{"formula": "antiperovskite Ti3InC", "sg": "Pm-3m", "xc": "DFT (LDA)", "N(E) within ~0.2 eV of EF [states/eV per atom]": 0.672}
{"formula": "potassium metaarsenate (KAsO₃)", "sg": "R-3", "xc": "DFT-r2SCAN", "cell volume per atom [Å³/atom]": 17.4, "experiment": "KAsO3 (P21/c): volume = 17.18 Å³/atom (100 K, diffraction)"}
{"formula": "lepidocrocite (HFeO₂)", "sg": "Cmcm", "xc": "DFT-PBEsol", "remark": "not the ground state; doubtful: the run may have ended in a false, metastable or unconverged electronic or spin state", "N(E) within ~0.2 eV of EF [states/eV per atom]": 0.641, "spin polarisation of the electronic states near the Fermi level [%]": -17.96, "largest local magnetic moment (spin contribution) [μ_B]": 3.273, "experiment": "HFeO2 (Pnma): ordered moment = 3.64 μB (for Fe, 64.8 K, neutron powder diffraction)"}
{"formula": "Li₅AlB₄", "sg": "R-3m", "xc": "DFT-r2SCAN", "ρ [g/cm3]": 1.31, "E_hull (compound itself excluded from the hull) [meV/atom]": 101, "cohesive energy per atom [eV atom⁻¹]": 3.75, "density of states at the Fermi energy [per eV per atom]": 0.27}
{"formula": "YIrC", "sg": "P4/mmm", "xc": "DFT (LDA)", "theoretical bandgap energy [eV]": 0.00}
{"formula": "Si₂GeC", "sg": "P-4m2", "xc": "DFT-PBEsol", "remark": "doubtful: the cell and its end members may not have kept one structure", "E_mix (ref. SiC and SiGe, both F-43m) [meV/atom]": 406.1}
{"formula": "Na₄Ba₃Pd₃", "sg": "Cmmm", "xc": "r2SCAN+rVV10", "theoretical bandgap energy [eV]": 0.00}
{"formula": "IrBeAl", "sg": "P4/nmm", "xc": "DFT-r2SCAN", "formation energy per atom [eV atom⁻¹]": -0.64}
{"formula": "copper(I) bromide-IV", "xc": "r2SCAN+D4", "cell volume per atom [Å³/atom]": 21.6, "experiment": "CuBr (F-43m): volume = 23.09 Å³/atom (diffraction)"}
{"formula": "Pb₂CdO₂I₂", "sg": "C2/m", "xc": "r2SCAN+rVV10", "ω_max(Γ) without LO-TO splitting [1/cm]": 427, "phonon frequency ω of the strongest Raman-active mode with 120 < ω < 400 cm⁻¹ [1/cm]": 125, "Raman efficiency of the most intense line between 120 and 400 cm⁻¹ [10⁻⁹ per cm and steradian]": 634.2, "total Raman efficiency S_tot in the 120–400 cm⁻¹ window without LO lines [10⁻⁹ per cm and steradian]": 842.2, "integrated intensity of the strongest Raman peak between 120 and 400 cm⁻¹ relative to the whole spectrum [%]": 20}
{"formula": "CdSnAs2", "sg": "Pna21", "xc": "DFT-PBE", "cell volume per atom [Å³/atom]": 29.4}
{"formula": "ScOCl", "sg": "Pmmn", "xc": "G0W0 with the Bethe-Salpeter equation (from r2SCAN)", "theoretical optical gap E_opt from G_0W_0 plus the Bethe-Salpeter equation [eV]": 6.41, "lowest zero-momentum exciton energy EX (G0W0/BSE) [eV]": 6.41, "theoretical exciton binding energy included in the optical gap [eV]": 0.92}
{"formula": "RbCuCrS₃", "sg": "Cmcm", "xc": "DFT-r2SCAN", "total magnetic moment per atom [Bohr magnetons per atom]": 0.35}
{"formula": "CaCo₂Ge₂", "sg": "I4/mmm", "xc": "r2SCAN+rVV10", "total magnetic moment per atom [Bohr magnetons per atom]": 0.00}
{"formula": "w-BN", "sg": "P63mc", "xc": "non-SCC DFTB (tight binding)", "cell volume per atom [Å³/atom]": 6.4, "experiment": "BN (F-43m): volume = 5.91 Å³/atom (diffraction)"}
{"formula": "BaMg2Sb2", "sg": "P-3m1", "xc": "HSEsol", "theoretical direct band gap [eV]": 2.16, "ρ [g/cm3]": 4.51, "E_hull (compound itself excluded from the hull) [meV/atom]": -111, "experiment": "density = 4.47 g/cm³ (Al2CaSi2 type, X-ray density)"}
{"formula": "BaIrGe₂P", "sg": "I4mm", "xc": "DFT-r2SCAN", "theoretical bandgap energy [eV]": 0.00}
{"formula": "Pb₄OSe₃", "sg": "P4/nmm", "xc": "r2SCAN+rVV10", "theoretical bandgap energy [eV]": 0.74}
{"formula": "Yb₂AgAuSb₂", "sg": "P3m1", "case": "ISPIN = 1", "xc": "DFT-r2SCAN", "formation energy per atom [eV atom⁻¹]": -0.84}
{"formula": "WMo₃", "sg": "Cmmm", "xc": "DFT-r2SCAN", "remark": "doubtful: it includes the strain energy of another functional's geometry", "formation energy per atom [eV atom⁻¹]": 0.01}
{"formula": "WC-type molybdenum monocarbide", "xc": "revPBE", "cell volume per atom [Å³/atom]": 10.5}
{"formula": "AgPb₃BiTe₅", "sg": "R3m", "case": "temperature: 600", "xc": "self-consistent phonons (a learned potential corrected by r2SCAN+rVV10, on DFT's structure as the potential relaxed it when warm)", "lowest static phonon frequency in the supercell at 600 K (SCPH, r2SCAN-corrected potential) [1/cm]": 6, "static-limit frequency of the lowest-lying mode that doubles the unit cell, from SCPH at 600 K with a machine-learned potential corrected to the r2SCAN level [1/cm]": 6, "static frequency of the lowest Γ-point optical phonon at 600 K from SCPH with an r2SCAN-corrected potential [1/cm]": 23, "SCPH static frequency of the lowest Γ-point optical mode (if polar) at 600 K with an r2SCAN-corrected MLIP [1/cm]": 23, "SCPH anharmonicity parameter σ at T = 600 K with an interatomic potential corrected to the r2SCAN+rVV10 level": 0.51, "vibrational free energy at 600 K from SCPH with an r2SCAN-corrected potential [meV/atom]": -284.7}
{"formula": "wurtzite-derived Zn₃MoN₄", "xc": "DFT-HSE06", "cell volume per atom [Å³/atom]": 12.2, "experiment": "volume = 12.33 Å³/atom (295 K, diffraction)"}
{"formula": "ZnCdSe₂", "sg": "P-4m2", "xc": "DFT-PBE", "cell volume per atom [Å³/atom]": 26.4}